Computed values

* RaGdCuO2(BO3) [P4bm, tetragonal]: r2SCAN+U principal component of the electric field gradient at the radium site 18.0 ×10²¹ V/m², Ra quadrupolar asymmetry parameter ηQ 0.00, principal component of the electric field gradient at the gadolinium site 5.50 ×10²¹ V/m², Gd quadrupolar asymmetry parameter ηQ 0.01, size of the Gd NMR quadrupolar coupling CQ 169 MHz, maximum gadolinium nuclear quadrupole resonance (NQR) frequency 84.5 MHz
* Rb2AgFeBr6 [Fm-3m, cubic]: r2SCAN+U+rVV10 E_hull 6 meV/atom, crystallographic density Dx 4.50 g/cm^3
* Ag2ZnGeS4 [I-42m]: SG4 formation enthalpy -0.32 eV per atom; vs experiment: Ag2ZnGeS4 (phase not stated): formation enthalpy = -448.9 kJ/mol (298.15 K, from equilibrium with GeS, Ge and ZnS, extrapolated from about 500 K, EMF of galvanic cells)
* LaYAg2Sn2 [P3m1]: DFT (r2SCAN) computed bandgap 0.00 eV
* α-TeO2 [P41212], -3% biaxial strain in the (110) plane: DFT (PBEsol) cell volume per atom 13.7 Å³ per atom; vs experiment: unstrained TeO2 (P41212): volume = 14.66 Å³/atom (diffraction)
* SiC3N4 [Pm, monoclinic]: RPA@r2SCAN formation enthalpy 0.35 eV per atom
* CrNb2CN2 [Immm]: DFT (PBEsol) magnetic moment 0.00 μB per atom
* CaMnBr4 [C2/m, monoclinic]: r2SCAN+U+rVV10 m*_DOS,h 9.5 m_e, effective DOS Nv (T = 300 K) 7.4e+20 cm⁻³, energy separation to the next valence band of the same spin 0.01 eV
* Sr2NiO3 [Immm, orthorhombic]: DD-r2SCANH with spin-orbit coupling DD-r²SCANH Eg(min. direct) − Eg(fundamental) 0.12 eV
* Cr4AuGeC2 [P-6m2]: hybrid DFT (HSE06) computed bandgap 0.00 eV
* Zr2ON2 [C2/m, monoclinic]: DFT (r2SCAN) 4d orbital population per Zr atom (occupied states) 1.9, Zr 4d-band center vs. VBM (occupied states) -3.02 eV, 2p orbital population per O atom (occupied states) 4.9, O 2p-band center vs. VBM (occupied states) -3.48 eV, 2p orbital population per N atom (occupied states) 4.2, N 2p-band center vs. VBM (occupied states) -2.00 eV
* antiperovskite Y3SnC: TM cell volume per atom 22.9 Å³ per atom
* SrYRh4 [F-43m, cubic]: DFT (r2SCAN) superconducting gap parameter Δ 0.073 meV, superconducting London penetration depth 53 nm, coherence length 940 nm, Sommerfeld constant γ including the electron-phonon factor (1 + λ) 13 mJ/(K² mol of formula units), N(EF) for both spins 0.64 per eV per atom, plasma frequency ωp 4.5 eV
* Zr(NH3)F4 [P-1, triclinic]: r2SCAN+rVV10 band gap pressure coefficient -14.1 meV/GPa, computed dE_g/d ln V 0.57 eV, computed dE_g^dir/d ln V 0.17 eV, bulk modulus (K) 40.4 GPa
* CaScAlSiO6 [C2], at 600 K: DFT (r2SCAN) median phonon MFP for thermal transport 12 nm, median speed of heat-carrying phonons 3.9 km s⁻¹, κ-weighted median phonon relaxation time 2.5 ps
* LaLuCu2O2Te2 [P4mm]: MACE-MPA-0+D3(BJ) (machine-learned potential) cell volume per atom 18.6 Å³ per atom
* ordered TiGe0.75Si0.25 [P21/m, monoclinic], neutral silicon vacancy, Si-rich conditions: DFT (r2SCAN) ΔEf without atomic relaxation 2.68 eV, change in net magnetic moment 0.0 μ_B
* NbWMo2 [Immm, orthorhombic]: DFT (r2SCAN) interband ε2 at 3 eV 20, interband ε2 at 5 eV 23
* InGaZnO4 [R3m, rhombohedral]: PBEsol on HSE06 bands with spin–orbit coupling electron mobility (directional average, 300 K) 331.9 cm² V⁻¹ s⁻¹, mobility of electrons within the basal plane at T = 300 K 350.8 cm² V⁻¹ s⁻¹, μe along c at 300 K 294.0 cm² V⁻¹ s⁻¹, electron mobility at 300 K averaged over directions in the strained plane 350.8 cm² V⁻¹ s⁻¹, electron mobility perpendicular to the strained plane at 300 K 294.0 cm² V⁻¹ s⁻¹; vs experiment: InGaZnO4 (amorphous): electron mobility = 2.5 cm²/(V s) (Hall mobility, low-quality film (low laser fluence), as deposited, 3-5e19 carriers per cm3), electron mobility = 19 cm²/(V s) (Hall mobility, high-quality film, annealed at 400 C), electron mobility = 15 cm²/(V s) (Hall mobility, high-quality film, as deposited, 3-5e19 carriers per cm3)
* Hg3Zn2Be5Te10 [I-42d]: DFT (r2SCAN) crystallographic density Dx 6.30 g/cm^3, formation energy ΔEcp relative to the most competing phases 21 meV/atom, atomization energy per atom 2.69 eV per atom
* LiBeSbO4 [Pnma, orthorhombic]: diffusion Monte Carlo on cohesion (with LDA's fixed nodes, against r2SCAN+rVV10) DMC correction to E_coh -0.11 eV per atom
* HgSn2Br6 [C2/m, monoclinic]: r2SCAN+rVV10 electron effective mass m* 1.20 m_e
* CuSc0.9Ga0.1O2 [R-3m, rhombohedral], chemically disordered alloy: DFT (r2SCAN) cell volume per atom 12.5 Å³ per atom
* Sr3ScCrO6 [R-3c, rhombohedral]: r2SCAN+U Néel temperature TN 9.2 K, T_ord (mean field) 25 K, ΘCW -30 K, energy span of the magnon dispersion 4.5 meV, maximum spin-wave velocity 3.6 km s⁻¹, minimum spin-wave velocity 0.75 km s⁻¹